hybrid DFT (HSE06) run on Ba2CoSbO6 (P4mm) finished: atomic volume = 13 Å^3/atom
MS2 run on zinc-blende GaAs (F-43m), -3% biaxial strain in the (111) plane finished: atomic volume = 22 Å^3/atom [expt.: unstrained GaAs (F-43m): volume 22.59 Å³/atom (diffraction)]